Simulation summary

Formula  Space group  Case  observed  Theory  Result
KLu2Zn4Ge2  P-3m1  -  -  r2SCAN  D_calc 6.85 g/cm3; E_coh 3.00 eV per atom; total density of states (TDOS) at E_F 0.398 per eV per atom
BiSbI6  R3  isolated sheet, 1L  -  MACE-MPA-0+D3(BJ) (machine-learned potential)  cleavage energy E_cl 0.2 J/m²
Al2O2Te  Cmc21  -  -  r2SCAN  formation energy per atom -2.2 eV per atom
La2Ag2O5  Pbam  double counting: following, kelvin: 600  -  PBEsol+DMFT at 600 K  magnetic-ion character at the poorer band edge in DMFT, set to 0 if gapless or if a wide band determines the gap 0.0 %
SrCAs2  R-3m  -  -  PBEsol  min. optical phonon freq. at Γ (imag. as negative) 72.23 1/cm
zinc-blende CdTe  -  -  band gap 1.44 eV  HSE06  theoretical direct band gap 1.553 eV
ScRh3B  Pm-3m  -  volume 13.56 Å³/atom (diffraction)  r2SCAN  volume 14 Å³ per atom
SnGeSi6  Cm  -  -  GFN1-xTB (tight binding)  theoretical electronic band gap 0.0 eV